Computed values

r2SCAN gives V3B2 (space group P4/mbm, No. 127) a highest phonon frequency of 770 cm-1, a mean phonon frequency of 421 cm-1, a Debye temperature of the mean phonon frequency of 807 K, a widest phonon gap of 152 cm-1, a zero point energy of 78.3 meV/atom and an isochoric specific heat at 298 K of 0.508 J/(g K).
r2SCAN predicts that CaMgSi (space group Pnma) (remark: may be too low, without LO-TO splitting) has a highest phonon frequency of 323 cm-1.
r2SCAN+rVV10 predicts that BiZnO2F (space group P4mm, No. 99) has a highest phonon frequency of 622 cm-1, a highest longitudinal phonon frequency at gamma of 556 cm-1, a mean phonon frequency of 273 cm-1, a Debye temperature of the mean phonon frequency of 524 K, a widest phonon gap of 0 cm-1 and a zero point energy of 50.8 meV/atom.
r2SCAN+rVV10 gives SrSeO3 (space group P21/c) a highest phonon frequency of 821 cm-1, a highest longitudinal phonon frequency at gamma of 821 cm-1, a mean phonon frequency of 322 cm-1, a Debye temperature of the mean phonon frequency of 617 K, a widest phonon gap of 212 cm-1 and a zero point energy of 59.8 meV/atom.
r2SCAN predicts that PdSnS (space group P2_13, No. 198) has a highest phonon frequency of 303 cm-1, a highest longitudinal phonon frequency at gamma of 296 cm-1, a mean phonon frequency of 180 cm-1, a Debye temperature of the mean phonon frequency of 346 K, a widest phonon gap of 40 cm-1 and a zero point energy of 33.5 meV/atom.
Experimentally, BaO (rock salt, Fm-3m) has a Debye temperature of 291.6 K (298 K, from elastic constants, Hill average of single-crystal constants). r2SCAN gives BaO (space group P6_3/mmc, No. 194) a highest phonon frequency of 418 cm-1, a mean phonon frequency of 166 cm-1, a Debye temperature of the mean phonon frequency of 318 K, a widest phonon gap of 0 cm-1, a zero point energy of 30.9 meV/atom and an isochoric specific heat at 298 K of 0.305 J/(g K).
r2SCAN+U gives FeCrO3 (space group R-3, No. 148) a highest phonon frequency of 678 cm-1, a mean phonon frequency of 392 cm-1, a Debye temperature of the mean phonon frequency of 752 K, a widest phonon gap of 25 cm-1, a zero point energy of 72.9 meV/atom and an isochoric specific heat at 298 K of 0.590 J/(g K).
r2SCAN predicts that KUO3I (space group P2_1/m, No. 11) has a highest phonon frequency of 891 cm-1, a highest longitudinal phonon frequency at gamma of 882 cm-1, a mean phonon frequency of 250 cm-1, a Debye temperature of the mean phonon frequency of 479 K, a widest phonon gap of 174 cm-1 and a zero point energy of 46.4 meV/atom.
r2SCAN gives CrB-type TaB a highest phonon frequency of 675 cm-1, a mean phonon frequency of 377 cm-1, a Debye temperature of the mean phonon frequency of 724 K, a widest phonon gap of 245 cm-1, a zero point energy of 70.2 meV/atom and an isochoric specific heat at 298 K of 0.193 J/(g K).
r2SCAN+U gives Ba2U2O7 (space group Imma) a highest phonon frequency of 742 cm-1, a mean phonon frequency of 264 cm-1, a Debye temperature of the mean phonon frequency of 506 K, a widest phonon gap of 48 cm-1, a zero point energy of 49.0 meV/atom and an isochoric specific heat at 298 K of 0.270 J/(g K).
r2SCAN gives Na2MgSiO4 (space group Pna2_1, No. 33) a highest phonon frequency of 1006 cm-1, a highest longitudinal phonon frequency at gamma of 1006 cm-1, a mean phonon frequency of 406 cm-1, a Debye temperature of the mean phonon frequency of 779 K, a widest phonon gap of 236 cm-1 and a zero point energy of 75.5 meV/atom.
r2SCAN gives SrAlSiN3 (space group P2_1, No. 4) a highest phonon frequency of 1047 cm-1, a highest longitudinal phonon frequency at gamma of 1047 cm-1, a mean phonon frequency of 474 cm-1, a Debye temperature of the mean phonon frequency of 909 K, a widest phonon gap of 30 cm-1 and a zero point energy of 88.1 meV/atom.
r2SCAN predicts that BaGaF6 (space group R-3m, No. 166) (remark: has imaginary modes; may be too low, without LO-TO splitting) has a highest phonon frequency of 533 cm-1.
r2SCAN+rVV10 gives Zn2TeSe (space group Cm, No. 8) a highest phonon frequency of 236 cm-1, a highest longitudinal phonon frequency at gamma of 236 cm-1, a mean phonon frequency of 141 cm-1, a Debye temperature of the mean phonon frequency of 271 K, a widest phonon gap of 0 cm-1 and a zero point energy of 26.3 meV/atom.
r2SCAN gives SmTaO4 (space group P2/c) a highest phonon frequency of 830 cm-1, a highest longitudinal phonon frequency at gamma of 830 cm-1, a mean phonon frequency of 357 cm-1, a Debye temperature of the mean phonon frequency of 686 K, a widest phonon gap of 0 cm-1 and a zero point energy of 66.5 meV/atom.
r2SCAN gives Zr3AlN (space group Cmcm, No. 63) a highest phonon frequency of 507 cm-1, a mean phonon frequency of 253 cm-1, a Debye temperature of the mean phonon frequency of 485 K, a widest phonon gap of 114 cm-1, a zero point energy of 47.0 meV/atom and an isochoric specific heat at 298 K of 0.344 J/(g K).
Experimentally, ZnTe (F-43m) has a zone-centre LO phonon of 25.5 meV (300 K) and a Debye temperature of 225.3 K (from elastic constants, ultrasonic elastic constants at low temperature). r2SCAN+rVV10 predicts that zinc-blende ZnTe has a highest phonon frequency of 208 cm-1, a highest longitudinal phonon frequency at gamma of 208 cm-1, a mean phonon frequency of 129 cm-1, a Debye temperature of the mean phonon frequency of 247 K, a widest phonon gap of 19 cm-1 and a zero point energy of 24.0 meV/atom.
r2SCAN gives NaLi2Ba3H9 (space group P-3m1, No. 164) a highest phonon frequency of 1179 cm-1, a mean phonon frequency of 533 cm-1, a Debye temperature of the mean phonon frequency of 1022 K, a widest phonon gap of 76 cm-1, a zero point energy of 99.1 meV/atom and an isochoric specific heat at 298 K of 0.489 J/(g K).
r2SCAN+rVV10 predicts that KSn(C2O4)F (space group P2_1/c, No. 14) has a highest phonon frequency of 1748 cm-1, a highest longitudinal phonon frequency at gamma of 1748 cm-1, a mean phonon frequency of 486 cm-1, a Debye temperature of the mean phonon frequency of 932 K, a widest phonon gap of 372 cm-1 and a zero point energy of 90.4 meV/atom.
r2SCAN+rVV10 predicts that UCl3·6H2O (space group P2/c, No. 13) has a highest phonon frequency of 3623 cm-1, a highest longitudinal phonon frequency at gamma of 3623 cm-1, a mean phonon frequency of 1017 cm-1, a Debye temperature of the mean phonon frequency of 1950 K, a widest phonon gap of 1728 cm-1 and a zero point energy of 189.1 meV/atom.
r2SCAN+U predicts that KMnF4 (space group P2_1/c, No. 14) has a highest phonon frequency of 706 cm-1, a highest longitudinal phonon frequency at gamma of 704 cm-1, a mean phonon frequency of 258 cm-1, a Debye temperature of the mean phonon frequency of 496 K, a widest phonon gap of 48 cm-1 and a zero point energy of 48.0 meV/atom.
r2SCAN predicts that Sr(SCN)2 (space group C2/c) has a highest phonon frequency of 2133 cm-1, a highest longitudinal phonon frequency at gamma of 2133 cm-1, a mean phonon frequency of 455 cm-1, a Debye temperature of the mean phonon frequency of 873 K, a widest phonon gap of 1269 cm-1 and a zero point energy of 84.6 meV/atom.
r2SCAN predicts that Cu4TiSe4 (space group I-42m, No. 121) has a highest phonon frequency of 341 cm-1, a highest longitudinal phonon frequency at gamma of 339 cm-1, a mean phonon frequency of 158 cm-1, a Debye temperature of the mean phonon frequency of 304 K, a widest phonon gap of 87 cm-1 and a zero point energy of 29.4 meV/atom.
Experiment gives MgAl2O4 (Fd-3m) a Debye temperature of 862 K (300 K, from elastic constants, derived from measured elastic moduli at T). r2SCAN gives MgAl2O4 (space group P3m1) a highest phonon frequency of 859 cm-1, a highest longitudinal phonon frequency at gamma of 859 cm-1, a mean phonon frequency of 474 cm-1, a Debye temperature of the mean phonon frequency of 909 K, a widest phonon gap of 0 cm-1 and a zero point energy of 88.1 meV/atom.